Calculated properties

Calculations on LiCa₃P₂H (space group Pnma, no. 62) with r²SCAN yield a calculated band gap of 1.93 eV.

With DFT-LDA, we obtain for Sc2H2FBr3 (space group P3m1) a calculated band gap of 2.79 eV.

With HSE, we obtain for calcium titanate (space group R3̄c, no. 167) a calculated band gap of 3.89 eV. As measured, CaTiO3 (Pnma) has a band gap of 3.4 eV (single crystal).

With HSE, we obtain for M'-type terbium tantalate (remark: 4f levels left out) a calculated band gap of 5.68 eV. As measured, TbTaO4 (C2/c) has a band gap of 4.0 eV (optical transmittance).

Calculations on Ba₄PtHgI₂ (barium platinum mercury iodide) (space group P2/m, no. 10) with HSE yield a calculated band gap of 0.00 eV.

With DFT-LDA, we obtain for Al5Sc3 (space group Cmmm) (on the lattice of Mg5Sc3) a calculated band gap of 0.00 eV.

Calculations on intermetallic ZrPdCuSn (space group F4̄3m, no. 216) with vdW-DF3-opt1 yield a calculated band gap of 0.00 eV.

With G0W0 with spin-orbit coupling, we obtain for Sc2Se3 (space group Fddd) a calculated band gap of 1.89 eV. Experiment gives it a band gap of 2.13 eV.

Calculations on NH4CdCl3 (space group Pnma) with HSE yield a calculated band gap of 5.10 eV.

Calculations on HfVSe₄ (hafnium vanadium selenide) (space group P2/m, no. 10) with HSE yield a calculated band gap of 0.00 eV.

With r²SCAN+SOC, we obtain for intermetallic TaPt₅ (space group Cmmm, no. 65) (at 8 GPa) a calculated band gap of 0.00 eV.

Calculations on GeOsS (space group P2₁2₁2₁, no. 19) with DD-r²SCANH with spin-orbit coupling yield a calculated band gap of 0.90 eV.